Simulation summary

Experimentally, ScN (Fm-3m) has a smallest direct gap of 2.1 eV (rock-salt). With r2SCANh, we obtain for cubic scandium nitride a computed minimum direct band gap of 1.93 eV.
With HSE06, we obtain for gallium arsenate [I41md] a computed minimum direct band gap of 2.39 eV.
With HSE06, we obtain for EuHPO4 [P21/c] a computed minimum direct band gap of 2.98 eV.
With HSE06, we obtain for MoO(HSO4)(SO4) [P21/c] a computed minimum direct band gap of 3.47 eV.
With HSE06, we obtain for C10H26IKN2O6 [P-1] a computed minimum direct band gap of 5.95 eV, a computed band gap with SOC of 5.67 eV and a computed E_g^dir (with SOC) of 5.67 eV.
In experiments on Bi7O5F11 (C2), the band gap is 4.05 eV (UV-vis diffuse reflectance). With HSE06, we obtain for Bi7O5F11 [C2] a computed minimum direct band gap of 5.31 eV, a computed band gap with SOC of 4.70 eV and a computed E_g^dir (with SOC) of 4.75 eV.
Calculations on ScNiCsBr6 [P312] with HSE06 yield a computed minimum direct band gap of 4.01 eV.
With HSE06, we obtain for AgBaSeBr [R-3m] a computed minimum direct band gap of 2.49 eV and a computed band gap with SOC of 2.41 eV.
With HSE06, we obtain for URb4S5 [I4/m] a computed minimum direct band gap of 2.15 eV, a computed band gap with SOC of 1.63 eV and a computed E_g^dir (with SOC) of 1.76 eV.
Calculations on TbPrLi2O2Se2 [P4mm] with HSE06 (remark: 4f levels left out) yield a computed minimum direct band gap of 3.51 eV.
With HSE06, we obtain for Pb2SCl2 [P-3m1] a computed minimum direct band gap of 2.33 eV, a computed band gap with SOC of 1.84 eV and a computed E_g^dir (with SOC) of 1.84 eV.
Calculations on Mo2V2O11 [P1] with HSE06 yield a computed minimum direct band gap of 2.88 eV.